First-principles data

Q: What does r2SCAN+rVV10 give for C6H10MnN8O (P-1, triclinic)?
A: The mean atomic volume is 9.6 Å³/atom.
In experiments on it, the volume is 10.19 Å³/atom (100 K, diffraction).

Q: What does DFT (r2SCAN) give for MnPt6In intermetallic (Fm-3m, cubic)?
A: The mean atomic volume is 15.6 Å³/atom.